{"formula": "Ga5In2P3Sb4", "sg": "R3m", "case": "germanium substitutional on antimony (site 1 of 4), dopant: Ge, 8.33%", "xc": "GAM", "calculated occupied-unoccupied gap [eV]": 0.000}
{"formula": "BaRuTeO6", "sg": "P312", "xc": "r2SCAN", "mn* parallel to the (001) plane [m_e]": 49}
{"formula": "F-43m ZrCoBi(110) on P3121 Te(10-10)", "xc": "r2SCAN+rVV10", "interfacial work of separation [J m-2]": 1.54, "shortest interatomic distance across the interface [Å]": 2.53, "dipole potential step across the interface [eV]": -0.51}
{"formula": "Y2TeS", "sg": "R-3m", "xc": "r2SCAN+rVV10", "bulk modulus [GPa]": 81}
{"formula": "Pd7ScTe2", "sg": "I4/mmm", "xc": "r2SCAN", "average Bader charge of Sc [e]": 1.68, "average Bader charge of Pd [e]": -0.31, "average Bader charge of Te [e]": 0.23}
{"formula": "VAs(110) surface", "sg": "Cmcm", "case": "top layer As, then 2 V", "xc": "r2SCAN", "γ_surf [J m-2]": 1.45}
{"formula": "ZnMg4O5", "sg": "C2/m", "case": "oxygen interstitial, growth conditions giving the lowest defect formation energy", "xc": "r2SCAN with HSE06 band edges", "defect formation energy E^f for a mid-gap Fermi level [eV]": 3.58}
{"formula": "P", "sg": "R-3m", "case": "+1.2% uniaxial strain parallel to [0001]", "xc": "HSE06+BSE", "electron–hole binding energy of the lowest direct excitonic state [eV]": 0.837, "lowest optically allowed excitonic transition energy [eV]": 3.574, "real part of the complex refractive index at 589 nm with excitonic effects": 2.341, "measured": "P (Cmce): exciton binding 0.0097 eV (at 12 K, by infrared magneto-reflection, on a single crystal); unstrained P (white (yellow), I-43m): refractive index 2.144"}
{"formula": "ScLi4F7", "sg": "F-43m", "xc": "AFQMC on cohesion (with the RPA's size correction)", "AFQMC atomization energy per atom [eV per atom]": 4.94, "relative correlation contribution to the cohesive energy [%]": 24}
{"formula": "RhAgK2Br6", "sg": "P-3m1", "xc": "r2SCAN+rVV10", "distance to the convex hull [meV atom⁻¹]": 33, "cohesion energy [eV per atom]": 3.04, "density ρ [g/cm^3]": 4.20}
{"formula": "Li2RbAsCl6", "sg": "R-3", "xc": "LDA", "me* [m_e]": 1.05}
{"formula": "Ag2CdSiS4", "sg": "Pmn21", "xc": "r2SCAN", "electronic contribution to the dielectric constant": 5.78, "ionic permittivity": 3.01, "optical index n": 2.40, "birefringence δ": 0.085, "electronic zero-frequency reflectivity R(0)": 0.170, "electronic polarizability αe [Å³ per formula unit]": 26.1}
{"formula": "Ga2AlCa", "sg": "Cmcm", "xc": "SevenNet-0 (machine-learned potential)", "remark": "doubtful: the cell is unstable against strain in DFT", "isotropic shear modulus μ (Hill approximation) [GPa]": 9.77, "VRH-averaged elastic modulus E [GPa]": 27.50, "Poisson's ratio (Voigt–Reuss–Hill average)": 0.407, "isotropic aggregate VP [km s⁻¹]": 3.847, "speed of sound (shear waves, polycrystal) [km s⁻¹]": 1.526, "Debye temperature from elastic constants [K]": 188.3}
{"formula": "Pb3GaInTl", "sg": "P4/nmm", "xc": "r2SCAN", "formation energy per atom [eV per atom]": 0.03}
{"formula": "Nb14RuPt", "sg": "Cmmm", "case": "neutral H interstitial, 32-atom cell", "xc": "PBEsol", "average DOS within approximately ±0.4 eV of the Fermi level [states/eV per atom]": 0.870}
{"formula": "WTiP4", "sg": "Cm", "xc": "r2SCAN", "V/N [Å3/atom]": 15.0}
{"formula": "IrLiF6", "sg": "R-3", "xc": "r2SCAN", "mh (∥ ab) [m_e]": 48, "c-axis hole mass mh,c [m_e]": 14}
{"formula": "CuIrNi2", "sg": "P4/mmm", "xc": "r2SCAN", "T_ord (mean field) [K]": 461, "Curie–Weiss θ [K]": 433, "spin-wave bandwidth [meV]": 679}
{"formula": "Cs8OI3Br3", "sg": "R-3m", "xc": "r2SCAN+rVV10", "formation energy per atom [eV per atom]": -1.73}
{"formula": "TaRh5Bi2", "sg": "I4/mmm", "xc": "r2SCAN", "density ρ [g/cm^3]": 11.75, "decomposition energy (negative if stable) [meV atom⁻¹]": 158, "cohesion energy [eV per atom]": 5.20, "DOS(EF) [per eV per atom]": 0.61}
{"formula": "UCa2Li3Se6", "sg": "C2/m", "xc": "r2SCAN shifted to the HSE06 gap", "calculated energy difference ΔE (absorption onset minus band gap) [eV]": 0.27, "optical absorption edge at 10 μm⁻¹ (direct transitions only) [eV]": 2.77, "α_dir(589 nm) [per μm]": 0.00, "photovoltaic efficiency limit of a 0.5 μm film from direct optical transitions [%]": 10.4}
{"formula": "TiGe2O6", "sg": "C2/c", "case": "oxygen-site vacancy, 8f site at (0.14, 0.23, 0.24)", "xc": "r2SCAN with HSE06 band edges", "ZPL (h⁺ capture at q = -1) [eV]": 4.24, "structural relaxation energy after a defect of charge -1 captures a hole [eV]": 0.73, "mean phonon energy ħω for hole capture at q = -1 [meV]": 83, "lower bound on the Huang–Rhys factor S for hole capture in charge state -1": 8.7, "classical barrier for nonradiative hole capture in charge state -1 [eV]": 4.26, "luminescence peak if a centre of charge -1 captures a hole radiatively [eV]": 3.52}
{"formula": "film of D03 Fe3Si(111) on InSe(0001) [P63/mmc]", "xc": "r2SCAN+rVV10", "remark": "this method failed a lab check: work of separation", "interfacial work of separation [J m-2]": 1.88}
{"formula": "Ta9Co2S6", "sg": "P-62m", "xc": "r2SCAN", "DOS at EF [per eV per atom]": 0.39}
{"formula": "Cd2PdSr", "sg": "Cmcm", "xc": "r2SCAN", "C44 [GPa]": 19.2, "C55 [GPa]": 25.2, "C66 [GPa]": 23.7}
{"formula": "YPd12In3", "sg": "P4/mmm", "xc": "r2SCAN", "occupation n_5p per In atom": 1.9, "normalized first moment of the occupied In 5p projected density of states about EF [eV]": -3.62}
{"formula": "OsNi3Pm2Ge4", "sg": "P-4m2", "case": "neutral osmium-site vacancy, under osmium-rich conditions", "xc": "r2SCAN", "defect formation energy without geometry optimisation [eV]": 0.83, "change in total magnetization ΔM (4f moments not counted) [μ_B]": 0.0}
{"formula": "β-MgAgSb", "xc": "HSE06", "calculated bandgap [eV]": 0.00, "measured": "MgAgSb (I-4c2): band gap 0.16 eV (estimate from experiment)"}
{"formula": "Zn2Fr2S3", "sg": "C2/m", "xc": "HSE06", "calculated bandgap [eV]": 2.76}
{"formula": "CaSr2P2", "sg": "Cmc21", "xc": "r2SCAN+rVV10", "specific isochoric heat capacity cv at T = 298 K [kJ/(kg K)]": 0.423}
{"formula": "MgCsAs", "sg": "P4/nmm", "xc": "optB88-vdW", "hole conductivity effective mass (directional harmonic mean) [m_e]": 0.708}
{"formula": "Ga2Rh2Sr(001) surface", "sg": "Fddd", "case": "top layer Rh, then SrGa2", "xc": "r2SCAN", "γ_surf [J m-2]": 1.67}